Simulation summary

We ran HISS+SOC on the La-Y-Cd compound LaY2Cd (Pmm2) and found that its density of states within about 0.2 eV of the Fermi level is 0.893 states/eV per atom and its mean Fermi velocity is 2.544 10⁵ m/s. In the lab, TiO2 (P42/mnm) shows a volume of 10.41 Å³/atom (diffraction). When rutile titania (P42/mnm) is calculated with MS1, the volume is 11 Å³/atom. We ran r2SCAN+rVV10 on silver rhodium fluoride (AgRh2F12) (P-1) and found that its shear modulus is 10.8 GPa, its Young's modulus is 28.2 GPa, its Poisson ratio is 0.31, its density is 4.58 g/cm³, its hydrostatic bulk modulus is 23.7 GPa and its universal anisotropy index is 1.1. We ran r²SCAN on Na2Ni2USe4 (P-1) and found that its spin polarisation of current is 100 %. When a neutral Ga-on-In antisite (next to 1 Ga and 3 Se) in InGa2AlSe4 (P3m1) (48-atom cell) is calculated with r2SCAN+D3(BJ), the computed widest gap near the Fermi level is 1.182 eV and the computed gap between filled and empty levels is 1.182 eV. We ran r²SCAN on the Sc-Pd-In compound ScPdIn2 (Cmcm) and found that its elastic constant (C11) is 139 GPa, its elastic constant (C12) is 65.1 GPa, its elastic constant (C13) is 95.5 GPa, its elastic constant (C22) is 153 GPa, its elastic constant (C23) is 73.3 GPa and its elastic constant (C33) is 118 GPa. We ran PBEsol+DMFT on Ir substituting for Ni in ZrNi2Si2 (I4/mmm) (1 in 10) and found that its largest lasting moment of a d shell in the paramagnet is 0.071 μB and its largest instantaneous moment of a d shell is 0.979 μB. When yttrium magnesium platinum germanide (Y2MgPt3Ge4) (P-4m2) is calculated with r²SCAN, the elastic constant (C11) is 161 GPa, the elastic constant (C12) is 82.1 GPa, the elastic constant (C13) is 118 GPa, the elastic constant (C33) is 175 GPa, the elastic constant (C44) is 48.5 GPa and the elastic constant (C66) is 49.3 GPa. When potassium telluride (K5Te3) (I4/m) is calculated with r2SCAN+rVV10, the electrons per atom (filled shells, K 3p) is 6.0, the band centre from the valence band top (filled shells, K 3p) is -13.85 eV, the electrons per atom (filled shells, Te 5s) is 1.8, the band centre from the valence band top (filled shells, Te 5s) is -9.28 eV, the electrons per atom (filled shells, Te 5p) is 5.2 and the band centre from the valence band top (filled shells, Te 5p) is -0.82 eV. We ran HSE06 with spin–orbit coupling on conduction electrons in CuAlTeS (I212121) and found that its Seebeck coefficient at 300 K (doping 1e+18 per cm³) is -318 μV/K, its Seebeck coefficient at 300 K (doping 1e+19 per cm³) is -140 μV/K and its Seebeck coefficient at 300 K (doping 1e+20 per cm³) is -39 μV/K. When amorphous Ge32Te50S18 is calculated with r2SCAN with HSE06's shift (remark: a learned potential made the glass; this method failed a lab check: Tauc gap, between like materials), the computed Tauc gap is 0.670 eV. We ran r²SCAN on a substitutionally disordered alloy of V3Ge0.25Ga0.75 (Pm-3n) and found that its volume is 14 Å³/atom. We ran r²SCAN on the Ti-Nb-Pt compound Ti2NbPt3 (Imma) and found that its net spin moment (with spin-orbit coupling) is 1.10 μB per formula unit. When rubidium yttrium vanadium bromide (RbYVBr6) (P-31c) is calculated with r2SCAN+U+rVV10, the Curie temperature is 0.81 K, the mean field temperature is 1.6 K, the Curie Weiss temperature is 1.6 K and the magnon bandwidth is 0.42 meV. We ran r²SCAN on La3Au4Ge4 (C2/m) and found that its mean interband ε2 from 800 to 2500 nm is 29. When Mn16O31Se (Cm) is calculated with HSE (remark: the magnetic order is undecided), the largest atomic moment is 2.66 μB and the magnetisation is 0.15 T. We ran r2SCAN+rVV10 on BaCuS3 (P21) (at 300 K) and found that its median free path (heat carriers) is 30 nm, its median speed (heat carriers) is 1.8 km/s and its median lifetime (heat carriers) is 14 ps. We ran r²SCAN on the Mn-Pd-Sn compound Mn3Pd4Sn (I4/mmm) and found that its bulk modulus is 138 GPa. Measurements on K2Zn3Se4 (P2/c) find a band gap of 2.97 eV (powder, diffuse reflectance). We ran HSE on potassium zinc selenide (K2Zn3Se4) (P-4m2) and found that its computed band gap is 2.1 eV. We ran r²SCAN on Sr4BiNTe (I4mm) and found that its r2SCAN gap without the coupling is 0.95 eV. When Li3Tl12SF14 (P1) is calculated with GGA-PBEsol, the largest spin moment on one atom is 0.345 μB. When strontium palladium gallium germanide (Sr2Pd3GaGe4) (P-4m2) is calculated with r²SCAN, the interband ε2 (3 eV) is 6.6 and the interband ε2 (5 eV) is 7.9. We ran r²SCAN on MgCd2TeO6 (P21/c) and found that its electron density of states mass is 0.27 m_e, its effective density of conduction states at 300 K is 3.5e+18 per cm³, its distance to the next conduction band is 2.40 eV, its hole mass is 2.8 m_e, its hole density of states mass is 2.8 m_e and its effective density of valence states at 300 K is 1.2e+20 per cm³. We ran r2SCAN with HSE06 band edges on B on the N site in β-trisilicon tetranitride (P63/m) (Wyckoff 2c, x = 1/3, y = 2/3, z = 0.25) and found that its transition level above valence band (+2/+1) is 0.38 eV, its transition level below conduction band (+2/+1) is 5.39 eV, its transition level above valence band (+1/0) is 0.99 eV, its transition level below conduction band (+1/0) is 4.78 eV, its transition level above valence band (0/-1) is 3.58 eV and its transition level below conduction band (0/-1) is 2.19 eV.